DFT results

Within r2SCAN, Sr3AuGa3Ge2 in P-62m, no. 189 is found to have an atomic volume of 23.5 A^3/atom. Within r2SCAN, La3Pd2Al4 in C2/m is found to have an atomic volume of 23.6 A^3/atom. Within SevenNet-0 (machine-learned potential), GeSi2 in P-3m1 is found to have an atomic volume of 21.5 A^3/atom. In2GaPAs2 in Imm2 was studied in r2SCAN, where its atomic volume equals 25.5 A^3/atom. Ba2Ag3In5 in P-4m2 was studied in r2SCAN, where its atomic volume equals 27.9 A^3/atom. Within r2SCAN, WP in P-6m2, no. 187 is found to have an atomic volume of 14.5 A^3/atom. In experiments on WP (Pnma), the volume is 14.39 Å³/atom (diffraction). ScMgIn6 in P4/mmm was studied in r2SCAN, where its atomic volume equals 23.4 A^3/atom. Cu2Sn in P4/nmm, no. 129 was studied in AM05, where its atomic volume equals 15.5 A^3/atom.